Calculated properties

At the PBEsol level, HgZnS2 [Pna21] shows a volume per atom of 22 Å³ per atom.
Experimentally, RhIn (Pm-3m) has a volume of 16.32 Å³/atom (diffraction). According to PET-OMat-S (machine-learned potential), RhIn [C2/m] has a volume per atom of 17 Å³ per atom.
At the HSE06 level, ScMgPtIn [F-43m] shows a volume per atom of 18 Å³ per atom.
At the LDA level, BaZnIn3 [I4mm] shows a volume per atom of 25 Å³ per atom.